## tetragonal zircon bismuth vanadate(101) surface, top layer Bi, then 2 O, from the bulk band edges
HSE06 results
surface ionization potential (IP): 6.56 eV

## Au3NbTe4 (P-43m), interstitial Au, in the growth that favours it most
r2SCAN+rVV10 with HSE06 band edges results
remark: further charges may be stable
formation energy at the VBM for charge state +1: 0.40 eV
formation energy at the VBM for charge state 0: 1.29 eV

## MoNi3 (Pmmn), +1.6% biaxial strain in the (001) plane
HSE06 results
cell volume per atom: 11.6 Å3/atom
experimental value: unstrained MoNi3 (Pmmn): volume 11.90 Å³/atom (diffraction)

## Rb2MnF6 (P63mc), spins alternating (0001) planes
GW (G0W0@HSE06) results
calculated min. direct gap: 8.304 eV

## Zr2FePdSb2 (I-42d), at 300 K
r2SCAN results
frequency at which the normalised accumulated lattice thermal conductivity reaches 50%: 67 cm⁻¹
frequency at which the normalised accumulated lattice thermal conductivity reaches 90%: 144 cm⁻¹

## orthorhombic ErBaLiS₃ (Cmcm, No. 63)
r2SCAN results
remark: 4f levels left out
energy above the convex hull: 0.0 meV per atom
crystal density: 4.84 g/cm³

## trigonal ZrAl₂Sr₃O₉ (P-3m1, No. 164)
r2SCAN results
aluminum electric field gradient (V_zz): 0.16 ×10²¹ V/m²
η_Q(Al): 0.00
Al quadrupolar coupling constant C_Q (absolute value): 0.581 MHz
highest zero-field quadrupole resonance frequency of the Al nuclei: 0.174 MHz
zirconium electric field gradient (V_zz): -2.64 ×10²¹ V/m²
η_Q(Zr): 0.00

## rhombohedral As₂Te₂S (R-3m, No. 166)
HSE06 + SOC results
undoped Seebeck coefficient at 600 K: -229 uV/K
undoped Seebeck coefficient at 900 K: -132 uV/K

## monoclinic FeYF₆ (C2/m, No. 12)
r2SCAN+U+rVV10 results
geometric thickness of one layer (without vdW radii): 2.55 Å
stacking period per layer in the parent crystal: 3.93 Å
closest atomic contact between neighboring layers: 2.69 Å

## Pb2Cr3As2O2 (I-4m2), -1% biaxial strain in the (001) plane
PBEsol results
D(E) averaged from about 0.2 eV below to about 0.2 eV above E_F: 0.605 states/eV per atom
spin polarization near E_F: 53.38 %
largest atomic spin magnetic moment: 2.663 μ_B
elastic strain energy: 0.768 meV per atom
mean in-plane stress (negative in compression): -0.686 GPa

## Heusler AlMnPd₂
r2SCAN results
position of the strongest Raman peak: 129 cm⁻¹

## orthorhombic Zn₆PdRh₅ (Cmmm, No. 65)
r2SCAN results
palladium electric field gradient (V_zz): -0.74 ×10²¹ V/m²
η_Q(Pd): 0.60
Pd quadrupolar coupling constant C_Q (absolute value): 11.8 MHz
highest zero-field quadrupole resonance frequency of the Pd nuclei: 3.34 MHz

## amorphous Al₂O₃–HfO₂–Ta₂O₅ (29.4 mol% Al₂O₃, 52.9 mol% HfO₂, 17.6 mol% Ta₂O₅)
r2SCAN+rVV10 results
remark: a learned potential made the glass; this method failed its lab check; its conductivities tend to be low
κ_AF at room temperature: 0.831 W/m-K
thermal diffusivity κ/(ρc) at room temperature: 0.338 mm²/s

## orthorhombic CrNa₂KO₄ (I222, No. 23)
r2SCAN+U results
energy above the convex hull: 2 meV per atom
crystal density: 2.83 g/cm³

## monoclinic TlSbP₂Se₆ (P2₁, No. 4)
r2SCAN+rVV10 shifted to the HSE06 gap results
calculated blueshift of the absorption onset from the bandgap: 0.17 eV
optical absorption edge at 10 μm⁻¹ (direct transitions only): 2.46 eV
direct optical absorption coefficient α at λ = 589 nm: 0.00 per μm
ideal solar cell efficiency η (thickness L = 0.5 μm, direct absorption): 16.8 %

## orthorhombic Sn₄Ag₁₁Ni (Pmm2, No. 25), In(Ag) center (site 1 of 7), substituted fraction x = 1/22
HSE06 results
D(E) averaged from about 0.4 eV below to about 0.4 eV above E_F: 0.278 states/eV per atom

## WCr2Pt8 (Immm)
r2SCAN results
cell volume per atom: 15.7 Å3/atom

## hexagonal Cu₉Mn₃Pr₂As₇ (P-6, No. 174)
r2SCAN results
manganese electric field gradient (V_zz): -1.24 ×10²¹ V/m²
η_Q(Mn): 0.01
Mn quadrupolar coupling constant C_Q (absolute value): 9.86 MHz
highest zero-field quadrupole resonance frequency of the Mn nuclei: 2.96 MHz

## Ca8P5Cl (I-4)
r2SCAN results
energy above the convex hull: 0.0 meV per atom
cohesive energy E_c: 4.01 eV per atom
crystal density: 2.54 g/cm³

## hexagonal Re₂Pr (P6₃/mmc, No. 194)
r2SCAN results
unscreened Drude plasma energy: 3.62 eV
lowest plasmon frequency: 15.38 eV
plasmonic quality factor −ε_1/ε_2 at 633 nm: 0.16
solar absorptance α_s (opaque): 34 %
luminous transmittance T_lum for a 10 nm thin film: 15 %
spectral width of the hyperbolic regime: 0.00 eV

## double perovskite RuCoY₂O₆
r2SCAN+U results
crystal density: 6.30 g/cm³

## tetragonal ZnCo₂Ti₃ (P4/mmm, No. 123)
r2SCAN results
NN Ti–Co separation: 2.58 Å
NN Ti–Zn separation: 2.71 Å

## rhombohedral Re₁₂Tl₃Rb₆Cs₃Te₂₉Se (R3, No. 146)
Boltzmann equation in r2SCAN+rVV10 results
off-diagonal share of the phonon thermal conductivity at room temperature (r2SCAN including dispersion interactions): 63 %
max-to-min anisotropy ratio of the phonon thermal conductivity at room temperature from r²SCAN BTE calculations: 1.03
smallest principal value of the lattice thermal conductivity tensor at room temperature from the Boltzmann transport equation with r²SCAN: 0.19 W/m-K
average frequency-normalised phonon broadening at room temperature from r2SCAN including dispersion interactions: 5.0 %
average lattice thermal conductivity at room temperature from the Boltzmann transport equation with r2SCAN: 0.19 W/m-K

## tetragonal Co₂IrNb (P4/mmm, No. 123), biaxially strained by -0.8% in the (110) plane
r2SCAN results
lowest optical-branch frequency at the BZ center (negative for an imaginary mode): 156.0 cm⁻¹
electron-phonon coupling constant λ: 0.216
conduction-electron mean free path at room temperature: 12.87 nm

## Hf3TcIn2 (P4/mmm)
r2SCAN results
K_0: 115 GPa

## Rb2SiTe3O12 (R-3m)
r2SCAN shifted to the HSE06 gap results
ordinary index n_o at 589 nm (E ⊥ c): 1.85
c-axis refractive index at 589 nm: 1.92

## monoclinic NbTaK₂O₆ (Cm, No. 8)
DD-r2SCANH results
calculated bandgap energy: 4.22 eV
experimental value: KTa0.5Nb0.5O3 (alloy): band gap 3.6 eV

## trigonal Mn₂SrCsI₈ (P-3, No. 147)
r2SCAN+U+rVV10 results
NN Mn–I separation: 2.66 Å
NN Sr–I separation: 3.24 Å
NN Cs–I separation: 4.27 Å

## NiCuZnAl (P4mm), (110) surface, 6.1 Å film
LDA results
remark: doubtful
D(E) averaged from about 0.2 eV below to about 0.2 eV above E_F: 0.391 states/eV per atom

## tetragonal IrCoSr₂Si₂ (P-4m2, No. 115)
r2SCAN+rVV10 results
C11: 147 GPa
C12: 36.8 GPa
C13: 20.4 GPa
C33: 34.1 GPa
C44: 22.7 GPa
C66: 69.4 GPa

## NiSi(001)/Co₂FeAl(110) stack
r2SCAN+rVV10 results
work of separation (WoS): 3.40 J m⁻²
shortest nearest-neighbour distance across the interface: 2.18 Å
contact potential difference (CPD): -0.32 eV

## trigonal TiCaCl₆ (P321, No. 150)
r2SCAN+U+rVV10 results
crystal density: 2.46 g/cm³
decomposition energy (negative if stable): 33 meV per atom